Calculated properties

Task: estimate the r2SCAN+D4 result for tetragonal gallium arsenide (GaAs) (space group P42/mnm) (ε_biax = +3.6% in the (001) plane).
Answer: mean atomic volume 25.1 Å³/atom
When unstrained GaAs (F-43m) is measured, the volume is 22.59 Å³/atom (diffraction).

Q: What does r2SCAN+rVV10 give for trigonal Rb2Gd2TeS3 (space group P3m1)?
A: The mean atomic volume is 29.7 Å³/atom.

Task: estimate the r2SCAN result for Cu2InSi (space group P21/m).
Answer: mean atomic volume 15.7 Å³/atom

Q: What does LDA give for hexagonal tantalum carbide (TaC) (space group P63/mmc) (initial structure: wurtzite)?
A: The mean atomic volume is 12.6 Å³/atom.
When TaC (Fm-3m) is measured, the volume is 11.04 Å³/atom (diffraction).

Task: estimate the r2SCAN+rVV10 result for SrTe3 (space group Pnma).
Answer: mean atomic volume 37.2 Å³/atom

Task: estimate the PET-MAD-S 1.6 (machine-learned potential) result for monoclinic AgCuGeSe3 (space group Cc).
Answer: mean atomic volume 23.6 Å³/atom

Q: What does r2SCAN give for La2PdCu3 (space group Pmm2)?
A: The mean atomic volume is 21.1 Å³/atom.

Task: estimate the r2SCAN+D3(BJ) result for HfZr2S3Te3 (space group Cm) (at 1.5 GPa).
Answer: mean atomic volume 25.7 Å³/atom

Q: What does r2SCAN give for 1T-lithium titanium disulfide?
A: The mean atomic volume is 16.1 Å³/atom.
In experiments on LiTiS2 (P-3m1), the volume is 16.03 Å³/atom (diffraction).

Q: What does r2SCAN give for orthorhombic Cs2PbGeO4 (space group Pmmn)?
A: The mean atomic volume is 21.4 Å³/atom.

Q: What does rev-vdW-DF2 give for zinc blende copper(I) iodide?
A: The mean atomic volume is 27.5 Å³/atom.
When it is measured, the volume is 29.08 Å³/atom (diffraction).

Q: What does r2SCAN give for orthorhombic BaAg2P4 (space group Fddd)?
A: The mean atomic volume is 23.1 Å³/atom.

Task: estimate the r2SCAN result for tetragonal WMn4 (space group I4/m).
Answer: mean atomic volume 12.2 Å³/atom

Q: What does r2SCAN+rVV10 give for K2TlAsTe3 (space group P213)?
A: The mean atomic volume is 36.0 Å³/atom.

Q: What does r2SCAN give for tetragonal MgAu2SnSe4 (space group I-4)?
A: The mean atomic volume is 27.0 Å³/atom.

Task: estimate the r2SCAN result for monoclinic Ni2GaS3 (space group Cc).
Answer: mean atomic volume 17.7 Å³/atom

Q: What does PBEsol give for Nb2Mo2CN3 (space group P3m1)?
A: The mean atomic volume is 10.4 Å³/atom.

Task: estimate the HSE06 result for orthorhombic Cs2WO3(TeO3) (space group Pnma).
Answer: mean atomic volume 20.7 Å³/atom

Task: estimate the r2SCAN result for TaNi (space group P4/nmm).
Answer: mean atomic volume 14.2 Å³/atom

Task: estimate the r2SCAN result for Rb2LiYBr6 elpasolite.
Answer: mean atomic volume 32.9 Å³/atom

Task: estimate the PBEsol result for MnNi2Li (space group Fm-3m).
Answer: mean atomic volume 11.0 Å³/atom

Q: What does PBEsol give for cubic Li16Cu5Al11 (space group F-43m)?
A: The mean atomic volume is 14.2 Å³/atom.

Task: estimate the r2SCAN result for orthorhombic CsNdCdTe3 (space group Cmcm).
Answer: mean atomic volume 39.9 Å³/atom
Measurements on it find a volume of 38.20 Å³/atom (293 K, diffraction).

Q: What does PBEsol give for tetragonal PtMn (space group P4/mmm) (remark: doubtful: the run may have ended in a false, metastable or unconverged electronic or spin state)?
A: The mean atomic volume is 14.0 Å³/atom.
Measurements on it find a volume of 14.66 Å³/atom (diffraction).